Formula & Symmetry & Case & Method & Result & observed \\
\hline
2H-BaNiO3 & P63/mmc & +1% biaxial strain in the (11-20) plane & HSE06 hybrid DFT & lattice constant a 5.678 Å; lattice constant c 4.826 Å; density 6.062 g/cm³; mean distance to the nearest neighbour 2.054 Å; shortest distance from Ni to its first shell of neighbours 1.863 Å; longest distance from Ni to its first shell of neighbours 1.864 Å & unstrained BaNiO3 (P63/mmc): a = 5.629, c = 4.811 Å (diffraction) \\
HCl & Pnma & at p = 1.5 GPa & HSE06+D3 & lattice constant a 5.071 Å; lattice constant b 5.684 Å; lattice constant c 4.751 Å; density 1.768 g/cm³; mean distance to the nearest neighbour 1.297 Å; shortest distance from Cl to its first shell of neighbours 1.297 Å & HCl (cubic, Fm-3m) at ambient pressure: density = 1.469 g/cm³ (107 K) \\
hemusite (MoSnCu$_6$S$_8$) & - & at p = 6 GPa & HSE06 hybrid DFT & lattice constant a 10.57 Å; density 4.790 g/cm³; mean distance to the nearest neighbour 2.254 Å; shortest distance from S to its first shell of neighbours 2.234 Å; longest distance from S to its first shell of neighbours 2.375 Å; change in volume -8.176 % & MoSnCu6S8 (hemusite) at ambient pressure: density = 4.47 g/cm³ \\
zinc indium sulfide (Zn$_2$In$_2$S$_5$) & R3m & - & DFT-LDA & lattice constant a 3.814 Å; lattice constant c 44.795 Å & a = 3.85, c = 46.27 Å (IIIa, 300 K) \\
Pb$_3$Mg$_2$S$_3$Se$_2$ & R$\bar{3}$m & - & HSE06 hybrid DFT & lattice constant a 4.054 Å; lattice constant c 50.65 Å; density 6.388 g/cm³; mean distance to the nearest neighbour 2.820 Å & - \\
silver molybdenum oxide (Ag$_6$Mo$_{10}$O$_{33}$) & P$\bar{1}$ & - & PBE+D3 & lattice constant a 7.554 Å; lattice constant b 8.278 Å; lattice constant c 11.307 Å; cell angle α 81.40 degrees; cell angle β 78.34 degrees; cell angle γ 74.11 degrees & - \\
In$_3$NAs$_2$ & P3m1 & at p = 2 GPa & r2SCAN meta-GGA & lattice constant a 4.012 Å; lattice constant c 20.01 Å; density 6.052 g/cm³; mean distance to the nearest neighbour 2.389 Å; shortest distance from In to its first shell of neighbours 2.152 Å; longest distance from In to its first shell of neighbours 2.623 Å & - \\
Pb3SnS4 & Amm2 & - & r2SCAN+rVV10 & lattice constant a 8.415 Å; lattice constant b 4.116 Å; lattice constant c 11.71 Å & - \\
SrCuO2 & Cmcm & Ru substituting for Cu, 1 in 8 & r2SCAN meta-GGA & lattice constant a 3.597 Å; lattice constant b 16.25 Å; lattice constant c 3.969 Å; mean distance from the doped site to its 4 nearest neighbours 1.942 Å; change in volume per atom 1.768 % & - \\
Ta4AlC3 & P63/mmc & - & HSEsol & lattice constant a 3.065 Å; lattice constant c 24.444 Å & a = 3.087, c = 23.7 Å (β (413 MAX phase)) \\
Ti3NiS6 & P-31c & Zr substituting for Ti (site 2 of 2), 1 in 12 & r2SCAN meta-GGA & lattice constant a 5.915 Å; lattice constant c 11.31 Å; mean distance from the doped site to its 6 nearest neighbours 2.526 Å; change in volume per atom 1.327 % & - \\
Ru$_9$Pt intermetallic & P$\bar{6}$m2 & at p = 5 GPa & r2SCAN meta-GGA & lattice constant a 2.701 Å; lattice constant c 21.42 Å; density 13.55 g/cm³; mean distance to the nearest neighbour 2.620 Å; shortest distance from Pt to its first shell of neighbours 2.701 Å; longest distance from Pt to its first shell of neighbours 2.760 Å & - \\